Formula  Space group  Theory  Result  observed
monoclinic Pd4Pt5Zn2  C2/m  DFT (r2SCAN)  E_hull 42 meV per atom; atomization energy per atom 4.59 eV atom⁻¹; DOS(E_F) 1.10 per eV per atom; band value of the electronic specific heat coefficient 28.6 mJ/(mol K²); crystal density 15.65 g/cc; energy of formation including the spin-orbit interaction -0.246 eV atom⁻¹  -
monoclinic La6SiTe5  C2/m  r2SCAN+rVV10  E_hull 0.0 meV per atom; atomization energy per atom 5.29 eV atom⁻¹; DOS(E_F) 0.52 per eV per atom; band value of the electronic specific heat coefficient 14.8 mJ/(mol K²); crystal density 6.23 g/cc; energy of formation including the spin-orbit interaction -1.724 eV atom⁻¹  -
trigonal Rb2CoBeH6  P-3m1  DFT (r2SCAN)  E_hull 0.0 meV per atom; atomization energy per atom 2.68 eV atom⁻¹; DOS(E_F) 0.17 per eV per atom; band value of the electronic specific heat coefficient 4.0 mJ/(mol K²); crystal density 3.22 g/cc  -
LaPt6Ga4  P-6m2  DFT (r2SCAN)  E_hull 0.0 meV per atom; atomization energy per atom 5.36 eV atom⁻¹; DOS(E_F) 0.46 per eV per atom; band value of the electronic specific heat coefficient 11.9 mJ/(mol K²); crystal density 14.32 g/cc; energy of formation including the spin-orbit interaction -0.837 eV atom⁻¹  -
Sr3LaV4O12  I4/m  r2SCAN+U  E_hull 0.0 meV per atom; DOS(E_F) 0.08 per eV per atom; band value of the electronic specific heat coefficient 3.6 mJ/(mol K²); crystal density 5.72 g/cc  -
orthorhombic Y6Cu5Zn  Cmmm  DFT (r2SCAN)  E_hull 19 meV per atom; atomization energy per atom 4.05 eV atom⁻¹; DOS(E_F) 0.52 per eV per atom; band value of the electronic specific heat coefficient 14.8 mJ/(mol K²); crystal density 6.02 g/cc  -
Sc4TaIr5  P4/mmm  DFT (r2SCAN)  E_hull 69 meV per atom; atomization energy per atom 6.93 eV atom⁻¹; DOS(E_F) 0.50 per eV per atom; band value of the electronic specific heat coefficient 11.9 mJ/(mol K²); crystal density 13.23 g/cc; energy of formation including the spin-orbit interaction -0.946 eV atom⁻¹  -
hexagonal Zr5Sn3C  P63/mcm  DFT (r2SCAN)  E_hull 0.0 meV per atom; atomization energy per atom 5.86 eV atom⁻¹; DOS(E_F) 0.64 per eV per atom; band value of the electronic specific heat coefficient 13.50 mJ/(mol K²); crystal density 7.51 g/cc; energy of formation including the spin-orbit interaction -0.768 eV atom⁻¹  -
FeRu4Ga3  P4/mmm  DFT (r2SCAN)  E_hull 27 meV per atom; atomization energy per atom 5.05 eV atom⁻¹; DOS(E_F) 0.82 per eV per atom; band value of the electronic specific heat coefficient 15.44 mJ/(mol K²); crystal density 10.42 g/cc  -
tetragonal ScTaPt6  P4/mmm  DFT (r2SCAN)  E_hull 6 meV per atom; atomization energy per atom 6.71 eV atom⁻¹; DOS(E_F) 0.10 per eV per atom; band value of the electronic specific heat coefficient 1.76 mJ/(mol K²); crystal density 18.45 g/cc; energy of formation including the spin-orbit interaction -0.929 eV atom⁻¹  -
tetragonal TaPd15Sn4  P4/mmm  DFT (r2SCAN)  E_hull 0.0 meV per atom; atomization energy per atom 4.63 eV atom⁻¹; DOS(E_F) 0.14 per eV per atom; band value of the electronic specific heat coefficient 6.6 mJ/(mol K²); crystal density 11.79 g/cc; energy of formation including the spin-orbit interaction -0.499 eV atom⁻¹  -
La4Ge2Sb  I-42d  DFT (r2SCAN)  E_hull 8 meV per atom; atomization energy per atom 4.81 eV atom⁻¹; DOS(E_F) 0.84 per eV per atom; band value of the electronic specific heat coefficient 13.93 mJ/(mol K²); crystal density 6.35 g/cc; energy of formation including the spin-orbit interaction -1.090 eV atom⁻¹  -
Sc2RhZn3  R-3m  DFT (r2SCAN)  E_hull 44 meV per atom; atomization energy per atom 3.55 eV atom⁻¹; DOS(E_F) 0.70 per eV per atom; band value of the electronic specific heat coefficient 9.84 mJ/(mol K²); crystal density 6.63 g/cc  -
tetragonal Ba2CaAu3Sn4  P-4m2  DFT (r2SCAN)  E_hull 107 meV per atom; atomization energy per atom 3.59 eV atom⁻¹; DOS(E_F) 0.43 per eV per atom; band value of the electronic specific heat coefficient 10.0 mJ/(mol K²); crystal density 8.13 g/cc; energy of formation including the spin-orbit interaction -0.654 eV atom⁻¹  -
CaAg4In2  R-3m  DFT (r2SCAN)  E_hull 93 meV per atom; atomization energy per atom 2.78 eV atom⁻¹; DOS(E_F) 0.35 per eV per atom; band value of the electronic specific heat coefficient 5.81 mJ/(mol K²); crystal density 7.60 g/cc  -
orthorhombic K2Ag2Au  Immm  DFT (r2SCAN)  E_hull 18 meV per atom; atomization energy per atom 2.30 eV atom⁻¹; DOS(E_F) 0.23 per eV per atom; band value of the electronic specific heat coefficient 2.70 mJ/(mol K²); crystal density 5.80 g/cc; energy of formation including the spin-orbit interaction -0.118 eV atom⁻¹  -
orthorhombic MnPd8Al2  Immm  DFT (r2SCAN)  E_hull 36 meV per atom; atomization energy per atom 4.49 eV atom⁻¹; DOS(E_F) 0.33 per eV per atom; band value of the electronic specific heat coefficient 8.7 mJ/(mol K²); crystal density 9.69 g/cc  -
BaSrAu  Pbca  DFT (r2SCAN)  E_hull 11 meV per atom; atomization energy per atom 2.99 eV atom⁻¹; DOS(E_F) 0.92 per eV per atom; band value of the electronic specific heat coefficient 6.51 mJ/(mol K²); crystal density 5.75 g/cc; energy of formation including the spin-orbit interaction -0.569 eV atom⁻¹  -
cubic Ba2InRhO6  Fm-3m  DFT (r2SCAN)  E_hull 8 meV per atom; atomization energy per atom 4.91 eV atom⁻¹; DOS(E_F) 0.41 per eV per atom; band value of the electronic specific heat coefficient 9.7 mJ/(mol K²); crystal density 7.07 g/cc  -
cubic WZn6  Fm-3m  DFT (r2SCAN)  E_hull 29 meV per atom; atomization energy per atom 2.37 eV atom⁻¹; DOS(E_F) 0.37 per eV per atom; band value of the electronic specific heat coefficient 6.09 mJ/(mol K²); crystal density 8.67 g/cc; energy of formation including the spin-orbit interaction 0.037 eV atom⁻¹  -
orthorhombic LaPd2In4  Pnma  DFT (r2SCAN)  E_hull 0.0 meV per atom; atomization energy per atom 3.79 eV atom⁻¹; DOS(E_F) 0.37 per eV per atom; band value of the electronic specific heat coefficient 6.09 mJ/(mol K²); crystal density 8.66 g/cc  -
Sc6As2Te3S  C2/m  DFT (r2SCAN)  E_hull 46 meV per atom; atomization energy per atom 4.88 eV atom⁻¹; DOS(E_F) 0.44 per eV per atom; band value of the electronic specific heat coefficient 12.5 mJ/(mol K²); crystal density 5.16 g/cc; energy of formation including the spin-orbit interaction -1.567 eV atom⁻¹  -
tetragonal TiCuAg  P4/nmm  DFT (r2SCAN)  E_hull 69 meV per atom; atomization energy per atom 3.84 eV atom⁻¹; DOS(E_F) 0.31 per eV per atom; band value of the electronic specific heat coefficient 2.22 mJ/(mol K²); crystal density 7.94 g/cc  -
YScCu  P-62m  DFT (r2SCAN)  E_hull 10 meV per atom; atomization energy per atom 4.19 eV atom⁻¹; DOS(E_F) 0.55 per eV per atom; band value of the electronic specific heat coefficient 3.93 mJ/(mol K²); crystal density 4.90 g/cc  -
trigonal CaScOsO6  P-31c  DFT (r2SCAN)  E_hull 42 meV per atom; atomization energy per atom 5.81 eV atom⁻¹; DOS(E_F) 0.33 per eV per atom; band value of the electronic specific heat coefficient 6.93 mJ/(mol K²); crystal density 5.25 g/cc; energy of formation including the spin-orbit interaction -2.337 eV atom⁻¹  -
monoclinic EuCo3O6  C2/m  r2SCAN+U  E_hull 23 meV per atom; DOS(E_F) 0.22 per eV per atom; band value of the electronic specific heat coefficient 5.2 mJ/(mol K²); crystal density 6.34 g/cc  -
hexagonal Cr4ZnGaN2  P-6m2  DFT (r2SCAN)  E_hull 65 meV per atom; atomization energy per atom 3.90 eV atom⁻¹; DOS(E_F) 0.42 per eV per atom; band value of the electronic specific heat coefficient 7.84 mJ/(mol K²); crystal density 6.62 g/cc  -
Ti3Co4Ga  R-3m  DFT (r2SCAN)  E_hull 0.0 meV per atom; atomization energy per atom 4.94 eV atom⁻¹; DOS(E_F) 0.28 per eV per atom; band value of the electronic specific heat coefficient 5.20 mJ/(mol K²); crystal density 7.28 g/cc  -
tetragonal LaPdZn6  P4/mmm  DFT (r2SCAN)  E_hull 102 meV per atom; atomization energy per atom 2.43 eV atom⁻¹; DOS(E_F) 0.50 per eV per atom; band value of the electronic specific heat coefficient 9.44 mJ/(mol K²); crystal density 7.19 g/cc  -
rhombohedral ScHf4N5  R-3m  DFT (r2SCAN)  E_hull 22 meV per atom; atomization energy per atom 7.32 eV atom⁻¹; DOS(E_F) 0.28 per eV per atom; band value of the electronic specific heat coefficient 6.7 mJ/(mol K²); crystal density 11.93 g/cc; energy of formation including the spin-orbit interaction -1.969 eV atom⁻¹  -
orthorhombic TiAlSi  Cmcm  DFT (r2SCAN)  E_hull 55 meV per atom; atomization energy per atom 4.82 eV atom⁻¹; DOS(E_F) 0.37 per eV per atom; band value of the electronic specific heat coefficient 2.58 mJ/(mol K²); crystal density 3.83 g/cc  -
FeB4  P63/mmc  DFT (r2SCAN)  E_hull 52 meV per atom; atomization energy per atom 5.94 eV atom⁻¹; DOS(E_F) 0.27 per eV per atom; band value of the electronic specific heat coefficient 3.20 mJ/(mol K²); crystal density 4.60 g/cc  FeB4 (Pnnm): Sommerfeld coefficient = 10.2 mJ/(mol K²) (from the specific heat)